zincblende aluminum monophosphide (space group F-43m, No. 216), -2% uniaxial strain along [001] | GGA-PBE | hole effective mass (harmonic mean over directions): 0.344 m_e | strain energy per atom: 2.212 meV/atom | uniaxial stress σ (positive in tension): -1.622 GPa
matlockite (PbFCl) (space group P4/nmm), (100) surface, 6.1 Å film | HSE06 | surface ionisation energy: 6.88 eV
Pd₂HgIn (space group P4/mmm, No. 123) | r²SCAN | bulk elastic modulus: 128 GPa
CuFeO2 (space group Pna21) | r²SCAN | mean atomic volume: 11.6 Å3/atom; vs experiment: CuFeO2 (R-3m): volume 11.41 Å³/atom (diffraction)
CuAu-ordered Ga₀.₅Al₀.₅As (space group P-4m2, No. 115) | PET-OMat-S (machine-learned potential) | G_Hill: 39.61 GPa | Young's modulus (Voigt–Reuss–Hill average): 98.26 GPa | polycrystalline Poisson's ratio ν (Hill average): 0.240 | calculated Vickers hardness (empirical relation): 5.982 GPa | longitudinal acoustic velocity (polycrystalline average): 5.176 km/s | polycrystalline transverse sound velocity: 3.027 km/s
cadmium orthosilicate (space group I-42m, No. 121) | HSE06 | calculated VBM–CBM gap: 3.39 eV
Sr3MoO6 (space group P21/c) | GGA-PBEsol | enthalpy of formation: -2.71 eV atom⁻¹
Sr3WO6 (space group R-3) | r²SCAN | crystallographic density Dx: 6.04 g cm⁻³ | signed distance to the hull of all other phases (positive above): 26 meV/atom | atomisation energy per atom: 6.01 eV atom⁻¹
Mg₃NF₃ (space group Pm-3m, No. 221), -1.2% biaxial strain in the (111) plane | GGA-PBEsol | softest optical mode frequency at q = 0 (negative if unstable): 188.9 cm⁻¹ | Tr(κL)/3 at room temperature: 18.54 W/m·K | in-plane (⊥ c) lattice thermal conductivity at room temperature: 18.18 W/m·K | c-axis lattice thermal conductivity at room temperature: 19.27 W/m·K | direction-averaged lattice contribution to the thermal conductivity at room temperature with every element isotopically pure: 19.10 W/m·K
TlCuZrTe₃ (space group P2₁/m, No. 11) | r²SCAN | enthalpy of formation: -0.69 eV atom⁻¹
wurtzite indium monophosphide (space group P6₃mc, No. 186) | derived from a calculation of effective masses (r2SCAN on HSE06+D3's structure, without spin-orbit coupling) | e–h directional contrast at the r²SCAN level: 2.0
Li₃CdO (space group R3m, No. 160) | r²SCAN | crystallographic density Dx: 3.64 g cm⁻³ | signed distance to the hull of all other phases (positive above): 190 meV/atom | atomisation energy per atom: 2.83 eV atom⁻¹ | Fermi-level density of states: 0.17 per eV per atom
CuNiF₄ (space group I4₁md, No. 109) | r²SCAN | enthalpy of formation: -2.03 eV atom⁻¹
La₄Tc₃O₁₂ (space group R-3, No. 148) | r²SCAN | crystallographic density Dx: 7.15 g cm⁻³ | signed distance to the hull of all other phases (positive above): -5 meV/atom | atomisation energy per atom: 6.43 eV atom⁻¹
MgAu₃ (space group Pm-3m, No. 221) | r²SCAN | shear modulus: 22.8 GPa | Young modulus: 64.6 GPa
Sr₂RuRh₄B₄ (space group Fmmm, No. 69) | r2SCAN with the coupling to phonons | electronic heat capacity coefficient γel (r2SCAN functional): 19.40 mJ/(mol K²)
KCaSb (space group Pnma) | DD-r2SCANH with spin-orbit coupling | DD-r²SCANH direct–fundamental gap difference Eg,dir − Eg: 0.01 eV
UFeGa (space group P-62m, No. 189) | r²SCAN | mean atomic volume: 17.1 Å3/atom
CaCu₂TeBr₂ (space group P2₁/c, No. 14) | HSEsol | magnetization M: 0.00 Bohr magnetons per atom
ThRu₄P₁₂ (space group Im-3, No. 204) | HSE06 | calculated minimum direct band gap: 0.72 eV | calculated fundamental gap including spin–orbit effects: 0.36 eV | crystallographic density Dx: 6.49 g cm⁻³ | signed distance to the hull of all other phases (positive above): -12 meV/atom
anticotunnite dilithium sulfide | r²SCAN | TDDFT reflectance at 58.4 nm: 4.6 % | TDDFT reflectance at 30.4 nm: 0.10 % | attenuation length at a wavelength of 58.4 nm from time-dependent DFT: 33.3 nm | attenuation length at a wavelength of 30.4 nm from time-dependent DFT: 686.9 nm | attenuation length at λ = 30.4 nm normalized to its value at λ = 58.4 nm: 20.6
ZrMnB₄ (space group Pbam, No. 55) | r²SCAN | crystallographic density Dx: 5.86 g cm⁻³ | signed distance to the hull of all other phases (positive above): -2 meV/atom | atomisation energy per atom: 6.30 eV atom⁻¹ | Fermi-level density of states: 0.25 per eV per atom
SrAg5 (space group P6/mmm) | GGA-PBEsol | resistivity ρ at 300 K: 7.0 uOhm cm
AlTiCN (space group R3m, No. 160) | GGA-PBEsol (remark: doubtful) | 300 K lattice-scattering resistivity in the basal plane: 104.9 uOhm cm | e-ph resistivity at room temperature (I ∥ c): 72.76 uOhm cm | total EPC strength λ: 0.300 | electronic mean free path ℓ at room temperature: 8.447 nm